Simulation summary

With BEEF-vdW, we obtain for ilmenite FeTiO3 (R-3) a μ_spin(Fe) of 3.37 μB. In experiments on FeTiO3 (R-3), the ordered moment is 4 μB (for Fe, approximate, neutron diffraction). With rVV10, we obtain for siderite (FeCO3) (R-3c) a μ_spin(Fe) of 3.35 μB. Experimentally, FeCO3 (R-3c) has an ordered moment of 5 μB (calcite type, for Fe, neutron diffraction). Calculations on copper iron diselenide (CuFeSe₂) (No. 111) with PBE+U yield a μ_spin(Fe) of 3.35 μB. With HSE06, we obtain for szomolnokite (FeSO₄·H₂O) (No. 15) a μ_spin(Fe) of 3.48 μB. With PBE, we obtain for orthorhombic lanthanum iron oxide a μ_spin(Fe) of 3.56 μB. Experimentally, it has an ordered moment of 4.6 μB (for Fe). Calculations on iron thiophosphate (FePS₃) (No. 12) with revPBE yield a μ_spin(Fe) of 3.31 μB. In experiments on it, the ordered moment is 4.52 μB (monoclinic layered, single crystal, for Fe, 2 K, single-crystal neutron diffraction).